Calculated properties

G0W0+BSE run on cotunnite HfO2 (space group Pnma), +2% uniaxial strain along [010] finished: reflectance (589 nm) = 15.97 %, RI at 589 nm = 2.332; vs lab value: unstrained HfO2 (phase not stated): refractive index 1.95 (infrared)
DFT (r2SCAN) run on orthorhombic La3Tl5 (space group Cmcm) (remark: metallic, and in good metals electrons carry most of the heat) finished: B/G = 2.44, longitudinal sound velocity = 2.89 km/s, vt = 1.49 km/s, mean acoustic wave velocity = 1.66 km/s, ΘD = 159 K, minimum lattice thermal conductivity = 0.34 W/(m·K)
DFT (r2SCAN) run on TiCrNiAl (space group F-43m), -1.2% uniaxial strain along [001] finished: cell volume per atom = 14 A^3/atom
DFT (LDA) run on rhombohedral Mg2SiGeSe6 (space group R3) (remark: doubtful: it includes the strain energy of another functional's geometry) finished: formation energy from the elements = -0.6 eV per atom
r2SCAN+rVV10 run on triclinic C6H4O2NBr (space group P-1) finished: mean Bader charge on carbon atoms = 0.03 e, mean Bader charge on hydrogen atoms = 0.12 e, mean Bader charge on oxygen atoms = -0.50 e, mean Bader charge on nitrogen atoms = 0.35 e, mean Bader charge on bromine atoms = -0.03 e
r2SCAN+rVV10 run on monolayer PdSe2/TaN(100) interface (remark: the sheet didn't stay whole) finished: out-of-plane spacing between the 2D layer and the electrode = 2.536 Å, WF of the contact = 3.140 eV, change in vacuum level upon adsorption of the 2D material = 1.936 eV
r2SCAN shifted to the HSE06 gap run on monoclinic Sr3CeNp2N6 (space group C2/m) finished: calculated absorption onset energy minus bandgap = 0.02 eV, absorption threshold for vertical transitions at α = 10 μm⁻¹ = 1.45 eV, coefficient of direct absorption for 589 nm light = 17 per μm, theoretical maximum power conversion efficiency of a 0.5 μm thick solar cell from direct absorption = 32.6 %
r2SCAN+rVV10 run on monoclinic Pr2(C2O4)3·6H2O (space group P21/c) (remark: 4f levels left out) finished: distance to the convex hull = 29 meV atom⁻¹, D_calc = 2.75 g/cm3
r2SCAN+SOC run on KLiTiSe3 (space group C2/c) finished: valence-band spin splitting Δv = 0.00 meV, linear spin-splitting coefficient for holes = 0.00 eV Å, spin-orbit-induced spin splitting in the conduction band = 0.00 meV, k-linear conduction-band spin-splitting coefficient = 0.00 eV Å
DFT (r2SCAN) run on monoclinic Pd2InTe (space group P21/c) finished: total magnetic moment per atom = 0.0 μ_B/atom
hybrid DFT (HSE06) run on tetragonal BaZnPb6 (space group P4/mmm) finished: formation energy from the elements = -0.2 eV per atom
r2SCAN+rVV10 run on AlN(11−20)–Pb(111) interface finished: vertical distance across the interface = 2.49 Å
the study of a defect (r2SCAN, against HSE06's band edges) run on bixbyite In2O3 (space group Ia-3), Sn on In's site finished: ΔHf of the defect at EF = E_VBM + Eg/2 in its most favorable growth limit = -1.75 eV
BEEF-vdW against the same mixture run on cubic TmPt4In (space group F-43m), compare: mixture finished: reaction energy for formation from competing phases with the BEEF-vdW functional = 114 meV atom⁻¹
DFT (r2SCAN) run on tetragonal CaZn11 (space group I41/amd) finished: real permittivity ε′ at 633 nm = -16, imaginary part of the relative permittivity at 633 nm = 49
r2SCAN+rVV10 run on rhombohedral TlCeTe2 (space group R-3m) finished: maximum integrated spin magnetization within an atomic sphere = 1.05 μB
DFT-PBEsol run on tetragonal Ag4IrCu (space group I422) finished: DOS within ~0.2 eV of EF = 0.528 states/eV per atom, free-carrier plasma energy averaged over all directions = 3.549 eV, in-plane Drude plasma frequency = 3.502 eV, intraband plasma energy for polarisation parallel to the c axis = 3.641 eV, ⟨ρλ⟩ (orientational average) = 18.42 10⁻¹⁶ Ω m², bulk resistivity × MFP, basal plane = 18.38 10⁻¹⁶ Ω m²
hybrid DFT (HSE06) run on Ruddlesden-Popper Sr2SnO4 (space group I4/mmm) finished: calculated band gap = 4.6 eV; vs lab value: Sr2SnO4 (Cmce): optical gap 4.6 eV (roughly, at an unstated temperature, by optical absorption)
hybrid DFT (HSE06) run on tetragonal Y4ZnS3 (space group I4/mmm) finished: calculated band gap = 0.0 eV
r2SCAN+rVV10 run on Cs3TlU2Se6 (space group C2/m) finished: electron band mass = 40.00 m0
r2SCAN+rVV10 run on amorphous Al66Ge25Ti9 oxide (remark: a learned potential made the glass) finished: material density = 3.693 g/cm3, E-modulus = 133.758 GPa, ⟨CN_cation⟩ = 4.708, avg. bond length = 1.825 Å, formation energy relative to the pure elements = -2.802 eV per atom
DFT (r2SCAN) run on triclinic CaPdVO5 (space group P-1), at 600 K finished: lattice thermal conductivity along the a axis = 1.8 W/(m·K), b-axis lattice thermal conductivity = 1.6 W/(m·K), phonon thermal conductivity parallel to c = 2.3 W/(m·K)
DFT-PBEsol run on orthorhombic NbCuNi6 (space group Cmmm), at 8 GPa finished: lowest optical-branch frequency at the BZ center (negative for an imaginary mode) = 100.8 cm-1
rev-vdW-DF2 run on monoclinic InGaS2 (space group Cm), ultrathin sheet, 1 layer finished: cleavage energy Ecl = 0.4 J/m^2
r2SCAN+rVV10 with HSE06 band edges run on C(0001) [P63/mmc]/CuI(110) [F-43m] Schottky contact (remark: this method failed a lab check: a barrier's change between two metals on one substrate) finished: barrier height ΦBn = 1.39 eV, barrier height ΦBp = 1.17 eV
vdW-DF3-opt2 run on orthorhombic HgZn4Se4Te (space group Imm2) finished: calculated band gap = 0.3 eV
DFT (r2SCAN) run on tetragonal Sr2CoZnN (space group P4/mmm) finished: stiffness matrix element C11 = 109 GPa, stiffness matrix element C12 = 16.2 GPa, stiffness matrix element C13 = 21.4 GPa, stiffness matrix element C33 = 219 GPa, stiffness matrix element C44 = 29.1 GPa, stiffness matrix element C66 = 13.0 GPa
r2SCAN+rVV10 run on rhombohedral Au2BiSb2 (space group R-3m) finished: Au–Sb nearest-neighbor distance = 2.70 Å, Au–Bi nearest-neighbor distance = 3.07 Å
DFT (r2SCAN) run on tetragonal La3YIn12 (space group P4/mmm) finished: density of states at the Fermi level = 0.54 per eV per atom
DFT (r2SCAN) run on monoclinic VNi4Pt (space group P21/m) finished: density of states at the Fermi level = 0.92 per eV per atom
r2SCAN+rVV10 with HSE06 band edges run on tetragonal NaLi2CuBr4 (space group I-42m) (remark: only lower bounds) finished: p-type pinning level above the valence band edge = -0.05 eV, EC − EF at the n-type dopability limit = 2.64 eV
r2SCAN+U run on monoclinic Cu3TiTa3O11 (space group Cc) finished: formation energy from the elements = -2.5 eV per atom